Computed values

crystal; space group; system; observed; method; remark; top zone-centre optical mode [cm^-1]
Hf2SnS6; P-3m1; -; -; rVV10; without LO-TO splitting; 339
KNaPH; P3m1, No. 156; -; -; DFT-PBEsol; without LO-TO splitting; 2106
Ba5Y8Mn4O21; I4/m, No. 87; -; -; r²SCAN+U; without LO-TO splitting; 603
Mn2CuIn3; P4/mmm; -; -; MACE-MPA-0 (machine-learned potential); without LO-TO splitting; 158
L12 Pt3In; Pm-3m, No. 221; (111) plane strained biaxially by +1.6%; -; DFT-PBEsol; without LO-TO splitting; 184
AsSe; P-3m1, No. 164; -; AsSe (P21/c): highest zone-centre phonon 253 cm⁻¹ (far-infrared spectrum); r²SCAN+rVV10; "has imaginary modes; without LO-TO splitting"; 284
BeHgZnS3; Imm2, No. 44; -; -; DFT (r2SCAN); without LO-TO splitting; 540
Co2O3; Ia-3, No. 206; constrained to the Mn2O3 lattice; -; DFT-PBEsol; without LO-TO splitting; 512
PdTeI2; P-1, No. 2; -; -; r²SCAN+rVV10; without LO-TO splitting; 205
MnP4O11; P2_1/c, No. 14; -; -; r²SCAN+U; without LO-TO splitting; 1340
Ag4Zn2InGa; Cmmm, No. 65; -0.75% axial strain in the [001] direction; -; DFT-PBEsol; without LO-TO splitting; 178
Sc3GaN; Pm-3m, No. 221; -; -; DFT (r2SCAN); without LO-TO splitting; 530